DFT results

In the lab, HfO2 (phase not stated) shows a smallest direct gap of 5.9 eV and a density of 10.108 g/cm³ (X-ray diffraction).
Task: estimate the HSE06 result for orthorhombic-II hafnia.
Answer: calculated E_g (direct) 5.01 eV, theoretical density 11.78 g/cc and energy relative to competing phases 132 meV per atom

Q: What does HSE06 give for Ti2GeO6 [C2]?
A: The calculated E_g is 5.58 eV.

Measurements on CaF2 (Fm-3m) find a thermal conductivity of 10 W/(m K) (fluorite, 273 K).
Task: estimate the PBEsol result for fluorite calcium fluoride.
Answer: lowest zone-center optical phonon frequency (negative if imaginary) 252.9 cm⁻¹, κ_l,avg (300 K) 9.392 W/mK and isotropic average of the lattice thermal conductivity tensor at 300 K in the absence of isotopic disorder 9.438 W/mK

Task: estimate the r2SCAN result for Eu3Ga8 [Immm].
Answer: maximum local magnetic moment 6.83 Bohr magnetons, J_s 1.02 T, absolute spin polarisation at the Fermi level 50 % and energy of the lowest non-ferromagnetic order relative to the ferromagnetic state 4 meV per magnetic atom

Q: What does r2SCAN give for Na20Sr6P3 [P-3]?
A: The average volume per atom is 39.7 Å³ per atom.

Task: estimate the r2SCAN result for LiPd2Sn [Fm-3m].
Answer: integrated solar absorptance A_sol of an optically flat surface 26 %, localised surface plasmon Q factor (−ε_1/ε_2) for 633 nm light 1.77, R at 633 nm 73 %, T_vis (daylight, 10 nm thick film) 59 %, variation of reflectance R with polarisation at 633 nm 0 points and principal plasma energy ratio ħω_p,mid/ħω_p,max 1

Q: What does r2SCAN+U+rVV10 give for FeWCl5 [C2/m]?
A: The net magnetization is 1.00 μ_B/atom.

Experimentally, ZrSiTe (tetragonal, P4/nmm) has a density of 6.309 g/cm³ (X-ray density from lattice parameters).
Task: estimate the PBE result for zirconium silicon telluride [Cmcm].
Answer: theoretical density 5.40 g/cc, cohesive energy per atom 5.20 eV/atom and DOS at the Fermi level 0.26 per eV per atom

In the lab, K2Mg(CO3)2 (R-3m) shows a density of 2.671 g/cm³ (single crystal).
Q: What does r2SCAN give for potassium magnesium carbonate [R-3m]?
A: The theoretical density is 2.80 g/cc, the energy relative to competing phases is -12 meV per atom and the cohesive energy per atom is 5.30 eV/atom.

Task: estimate the HSE06+D3 result for Ba3Hf2O7 [I4/mmm].
Answer: calculated E_g 1.50 eV

In experiments on Li2CdSnS4 (Pmn21), the band gap is 3.26 eV (powder, diffuse reflectance).
Q: What does HSE06 give for wurtz-stannite Li2CdSnS4?
A: The calculated E_g is 3.10 eV.

Task: estimate the PBE result for RbCuMn3S4 [Ima2].
Answer: average volume per atom 24.6 Å³ per atom

Q: What does PBEsol with the coupling to phonons give for FeSi-type PtGa?
A: The linear specific heat coefficient is 1.21 mJ/(mol K²).

Measurements on YS (Fm-3m) find a volume of 20.65 Å³/atom (diffraction).
Task: estimate the PET-OMAD-S (machine-learned potential) result for rock-salt yttrium monosulfide.
Answer: average volume per atom 20.3 Å³ per atom

Experimentally, BAs (F-43m) has a thermal conductivity of 1300 W/(m K) (cubic).
Task: estimate the PET-MAD-S 1.6 (machine-learned potential) result for zinc-blende boron arsenide.
Answer: κ_l,avg (300 K) 1180 W/mK and isotropic average of the lattice thermal conductivity tensor at 300 K in the absence of isotopic disorder 1344 W/mK

Q: What does DD-r2SCANH with spin-orbit coupling give for SrAgP [P6_3/mmc]?
A: The calculated E_g is 0.98 eV.

Task: estimate the r2SCAN linear response, Monte Carlo result for Sr2CrO3 [Immm] (transition: Néel).
Answer: Néel temperature from linear-response theory 305 K

Task: estimate the r2SCAN+rVV10 result for metavanadic acid [Cc] (remark: without LO-TO splitting).
Answer: ω_max(Γ) 3331 cm⁻¹

Q: What does MACE-MPA-0 (machine-learned potential) give for Ta2VNbC2 [P3m1]?
A: The lowest zone-center optical phonon frequency (negative if imaginary) is 69.42 cm⁻¹.

Q: What does r2SCAN+rVV10 give for gallium tantalate [I4_1md]?
A: The net magnetization is 0.00 μ_B/atom.

Task: estimate the r2SCAN result for Li4MnO3 [Imm2].
Answer: theoretical density 2.71 g/cc, energy relative to competing phases 142 meV per atom and cohesive energy per atom 4.09 eV/atom

Task: estimate the MACE-MPA-0 (machine-learned potential) result for NbMo [P4/nmm] (2 + 2 superlattice).
Answer: average volume per atom 16.8 Å³ per atom

Q: What does SCAN give for lithium iodide [Pm-3m]?
A: The ΔE relative to the B1 phase is 303.2 meV per atom.

Q: What does r2SCAN, against HSE06's band edges give for interstitial H in ZnSnAs2P12 [Pnma] (remark: relaxed again to a volume 10% larger than its try's)?
A: The defect donor level below the conduction band edge is 0.75 eV, the acceptor CTL w.r.t. VBM is 0.88 eV, the trap depth of the deepest defect level, relative to the nearest band edge is 0.75 eV and the ΔE_form(H_i, q = +1, E_F = E_VBM) for a H2 gas reservoir is 0.77 eV.